Compound; Symmetry; System; measured; Theory; Remark; Result
SnSi6C2Ge5; P1; neutral C monovacancy (V(C)) (next to 3 Si and 1 Sn), pure-element reservoirs, 28-atom supercell; -; hybrid DFT (HSE06); doubtful: it includes the strain energy of another functional's geometry; E_form -0.43 eV
BaGaSn; P-6m2; -; -; DFT (r2SCAN); -; crystallographic density Dx 5.67 g/cc
RbCuGe2; P42/mmc; -; -; AM05; -; min. optical phonon freq. at Γ (imag. as negative) -64.64 cm^-1
stannite Cu2CdSnSe4; -; biaxial ε∥ = -1.2%, (100) plane; unstrained Cu2CdSnSe4 (I-42m): band gap 0.89 eV; TPSSh; -; calculated Eg 0.32 eV
CaLaAl3O7; Cmm2; (100) surface, ending in half a plane of O over La2Al2O4, from the bulk band edges; -; DFT (r2SCAN); -; E_vac − E_CBM 1.46 eV
Zr2Fe3Ni4; C2/m; -; -; r2SCAN+SOC; -; m_orb(Ni) for M ∥ b 0.039 μ_B
Na2Ti6O13; C2/m; -; -; DFT (r2SCAN); -; me* 9.30 m_e
Sr2IrNi; R3m; neutral Sr monovacancy (V(Sr)) (site 2 of 2), 28-atom supercell; -; BEEF-vdW; -; "near-Fermi-level density of states (DOS, window half-width ≈ 0.4 eV) 1.180 states/eV per atom; spin polarization near the Fermi level -13.42 %; net μ_spin per cell 2.166 μ_B; largest on-site spin moment 0.226 μ_B"
CrFe2Rh; I4/mmm; -; -; MACE-MPA-0 (machine-learned potential); -; formation energy per atom 0.02 eV atom⁻¹
wurtzite Ge0.5Si0.5; P6_3mc; -; -; HSE06+SOC; -; "undoped conductivity σ divided by scattering time τ at 600 K 0.0014 ×10¹⁸ per Ω m s; undoped conductivity σ divided by scattering time τ at 900 K 0.053 ×10¹⁸ per Ω m s"
BaCa2Y6O12; P-6; -; -; DFT (r2SCAN); signs depend on the cell's orientation; "second-harmonic generation coefficient d11 0.21 pm/V; second-harmonic generation coefficient d22 -0.09 pm/V"
Ba2Ni2ClF7; P2_1/m; -; -; r2SCAN+U; -; calculated smallest direct gap 4.74 eV